Computed values

AgMn2SbTe4 [I-42m] by DFT (PBEsol) (remark: not the ground state) → mean atomic volume 32.4 A^3/atom
FeVTe3 [P21/m] by r²SCAN+rVV10 → mean atomic volume 25.9 A^3/atom
YRhSb [Pnma] by DFT (r2SCAN) → mean atomic volume 21.2 A^3/atom
C9H14Cl6N2O4 [P21] by SevenNet-0+D3(BJ) (machine-learned potential) → mean atomic volume 11.8 A^3/atom [experiment: volume = 12.39 Å³/atom (293 K, diffraction)]